{"compound": "ZrGe2O6", "space_group": "C2/c, #15", "system": "n-type carriers", "method": "r2SCAN + SOC", "Seebeck coefficient at room temperature and a carrier concentration of 1e+18 cm⁻³ [uV/K]": -511, "Seebeck coefficient at room temperature and a carrier concentration of 1e+19 cm⁻³ [uV/K]": -317, "Seebeck coefficient at room temperature and a carrier concentration of 1e+20 cm⁻³ [uV/K]": -152, "Seebeck coefficient at room temperature and a carrier concentration of 1e+21 cm⁻³ [uV/K]": -43}
{"compound": "Th3NbN6", "space_group": "Cmc21", "method": "r²SCAN", "net spin magnetisation including spin-orbit coupling [μB per formula unit]": 0.82}
{"compound": "Mg2CoO4", "space_group": "P4122, #91", "system": "bands: r2scan, kelvin: 600", "method": "r2SCAN+DMFT on the frontier bands at 600 K", "instantaneous m_loc along one axis (DMFT, frontier bands) [Bohr magnetons]": 1.02}
{"compound": "Zn2Sn3O8", "space_group": "C2/m, #12", "system": "hole-type charge carriers", "method": "HSE06 + SOC", "Seebeck coefficient at room temperature and a carrier concentration of 1e+18 cm⁻³ [uV/K]": 737, "Seebeck coefficient at room temperature and a carrier concentration of 1e+19 cm⁻³ [uV/K]": 538, "Seebeck coefficient at room temperature and a carrier concentration of 1e+20 cm⁻³ [uV/K]": 342, "Seebeck coefficient at room temperature and a carrier concentration of 1e+21 cm⁻³ [uV/K]": 160}
{"compound": "L12 Mn3Ge", "space_group": "Pm-3m, #221", "system": "(001)-plane biaxial strain: +2%", "experimental value": "unstrained Mn3Ge (Pm-3m): ordered moment = 0.87 μB (powder, for Mn, saturation magnetisation per Mn)", "method": "r²SCAN", "DOS near EF (about ±0.2 eV) [states/eV per atom]": 0.683, "Fermi velocity averaged over the Fermi surface [10⁵ m/s]": 2.975, "spin polarisation of the electronic states near the Fermi level [%]": -33.54, "max. atomic spin moment ms [Bohr magnetons]": 3.295, "energy difference ΔE with respect to the unstrained lattice [meV atom⁻¹]": 6.762, "avg. in-plane stress (+ = tension) [GPa]": 3.760}
{"compound": "GaAsS4", "space_group": "I-4, #82", "system": "at a pressure of 3 GPa", "method": "r²SCAN", "V/N [Å^3/atom]": 21.7}
{"compound": "Tl3MnSb2Te6", "space_group": "C2/m, #12", "method": "r2SCAN+rVV10", "Mn atomic magnetic moment μ(Mn) [Bohr magnetons]": 4.30}
{"compound": "SrAg(CO3)2", "space_group": "C2/c", "method": "r²SCAN", "mh* (6° from c*) [m₀]": 1.5, "m*h,b [m₀]": 3.1, "valence-band hole effective mass at an angle of 6° to a [m₀]": 26}
{"compound": "RbMnH3", "space_group": "P63/mmc, #194", "method": "r²SCAN", "magnitude of the Mn quadrupole coupling constant [MHz]": 29.0, "highest nuclear quadrupole resonance frequency of manganese [MHz]": 8.69, "EFG Vzz (H) [×10²¹ V/m²]": -0.28, "EFG asymmetry (H)": 0.17, "magnitude of the H quadrupole coupling constant [MHz]": 0.019, "highest nuclear quadrupole resonance frequency of hydrogen [MHz]": 0.015}
{"compound": "Ni3Si(111) on YOF(0001)", "method": "r2SCAN+rVV10", "shortest film–substrate distance [Å]": 2.27, "interface dipole barrier [eV]": 0.92}
{"compound": "MgZrNi2Bi2 (101) surface", "space_group": "I-42d, #122", "system": "outermost layer Ni, subsurface MgBi, from the bulk band edges", "method": "r²SCAN", "surface IP [eV]": 3.90}
{"compound": "Zr6Si2P", "space_group": "P-62m, #189", "method": "r²SCAN", "second-order elastic constant C11 [GPa]": 248, "second-order elastic constant C12 [GPa]": 80.9, "second-order elastic constant C13 [GPa]": 93.5, "second-order elastic constant C33 [GPa]": 207, "second-order elastic constant C44 [GPa]": 93.3}
{"compound": "NH4La(SO4)2", "space_group": "P21/m, #11", "method": "r²SCAN", "N 2p electron count per atom (filled states)": 4.2, "DOS-weighted average of E − E_VBM over occupied N 2p states [eV]": -7.09, "H 1s electron count per atom (filled states)": 0.4, "DOS-weighted average of E − E_VBM over occupied H 1s states [eV]": -7.18, "La 5d electron count per atom (filled states)": 1.1, "DOS-weighted average of E − E_VBM over occupied La 5d states [eV]": -4.04}
{"compound": "VCrCo", "space_group": "P4/nmm, #129", "method": "r²SCAN", "magnitude of the Cr quadrupole coupling constant [MHz]": 0.853, "highest nuclear quadrupole resonance frequency of chromium [MHz]": 0.426, "EFG Vzz (Co) [×10²¹ V/m²]": -2.13, "EFG asymmetry (Co)": 0.00, "magnitude of the Co quadrupole coupling constant [MHz]": 21.6, "highest nuclear quadrupole resonance frequency of cobalt [MHz]": 4.62}
{"compound": "CsMo2O6", "space_group": "Cmmm", "system": "(010) surface", "method": "r²SCAN", "WF [eV]": 1.01}
{"compound": "Hf2H4SeS3", "space_group": "Cm, #8", "method": "HSE06+D3(BJ)", "Hill shear modulus [GPa]": 15.35, "VRH-averaged elastic modulus E [GPa]": 36.88, "Poisson's ratio (Hill)": 0.201, "polycrystalline longitudinal sound velocity [km s⁻¹]": 2.933, "S-wave velocity of the polycrystalline material [km s⁻¹]": 1.794, "Debye temperature derived from elastic moduli [K]": 222.3}
{"compound": "LiAcFeH6", "space_group": "P3m1", "system": "-0.5% uniaxial strain along [0001]", "method": "r²SCAN", "remark": "doubtful", "directionally averaged hole effective mass (harmonic mean) [m₀]": 7.155}
{"compound": "NbTa2W5", "space_group": "Pm, #6", "method": "r²SCAN", "V/N [Å^3/atom]": 16.5}
{"compound": "CsCmMo2O8", "space_group": "Pccm, #49", "method": "r²SCAN", "energy above the hull (EAH) [meV atom⁻¹]": 0.0, "cohesive energy [eV atom⁻¹]": 5.79, "mass density [g/cm3]": 5.76, "net magnetisation [μB per formula unit]": 0.00, "formation enthalpy with spin-orbit coupling [eV atom⁻¹]": -2.576}
{"compound": "Ca2MnNb2O8", "space_group": "C2/c, #15", "method": "HSE06", "max. abs. magnetic moment per Mn atom (within atomic spheres) [Bohr magnetons]": 4.24}
{"compound": "Ta6CoRu5", "space_group": "C2/m", "method": "r²SCAN", "second-order elastic constant C11 [GPa]": 386, "second-order elastic constant C12 [GPa]": 199, "second-order elastic constant C13 [GPa]": 195, "second-order elastic constant C22 [GPa]": 368, "second-order elastic constant C23 [GPa]": 191, "second-order elastic constant C33 [GPa]": 386}
{"compound": "Y2CuAuO4", "space_group": "P-6m2, #187", "method": "r²SCAN", "calculated smallest direct gap [eV]": 2.93, "calculated band gap in the presence of spin-orbit coupling [eV]": 2.76}
{"compound": "Ca3TeSeS", "space_group": "Imm2, #44", "method": "r2SCAN+rVV10", "mass density [g/cm3]": 3.70, "formation energy ΔEcp relative to the most competing phases [meV atom⁻¹]": 48, "cohesive energy [eV atom⁻¹]": 4.69}
{"compound": "Fe2Ir", "space_group": "Cmcm", "system": "(131) surface", "method": "r²SCAN", "WF [eV]": 4.94}
{"compound": "BaSrZn2F8", "space_group": "I-4, #82", "system": "n-type carriers", "method": "HSE06 + SOC", "max. power factor/τ (T = 300 K) [×10¹⁰ W/(m K² s)]": 3.1, "max. power factor/τ (T = 600 K) [×10¹⁰ W/(m K² s)]": 8.6, "max. power factor/τ (T = 900 K) [×10¹⁰ W/(m K² s)]": 15}
{"compound": "YZnAsO", "space_group": "R-3m, #166", "method": "r²SCAN", "valence-band separation Ev1 − Ev2 [eV]": 0.00}
{"compound": "orthorhombic YF3", "space_group": "Pnma, #62", "system": "Ti_Y", "method": "r2SCAN with HSE06 band edges", "remark": "further charges may be stable", "trap level Et − Ev (+/0) [eV]": 4.64, "donor ionization energy (+/0) [eV]": 5.62, "acceptor ionization energy (0/-) [eV]": 7.07, "trap depth Ec − Et (0/-) [eV]": 3.19}
{"compound": "HfCuSn", "space_group": "F-43m", "method": "HISS+SOC", "calculated bandgap [eV]": 0.00}
{"compound": "Sc2IrAgGa4", "space_group": "Amm2", "method": "r²SCAN", "total DOS at the Fermi energy calculated with SOC [per eV per atom]": 0.39}
{"compound": "Ca2CuGa6", "space_group": "P-3m1, #164", "method": "r²SCAN", "Ca 3d projected DOS at the Fermi level (states/eV per Ca atom)": 0.40, "Cu 3d projected DOS at the Fermi level (states/eV per Cu atom)": 0.16, "Ga 4s projected DOS at the Fermi level (states/eV per Ga atom)": 0.074, "Ga 4p projected DOS at the Fermi level (states/eV per Ga atom)": 0.34}
{"compound": "MgGeO3", "space_group": "P21/m, #11", "method": "r2SCAN+rVV10", "magnesium phonon band centre [cm⁻¹]": 341, "germanium phonon band centre [cm⁻¹]": 300, "oxygen phonon band centre [cm⁻¹]": 488}
{"compound": "Ni2In3(10-10) on ZnSe(110)", "method": "r2SCAN+rVV10", "remark": "this method failed a lab check: work of separation", "separation work [J/m^2]": 0.89}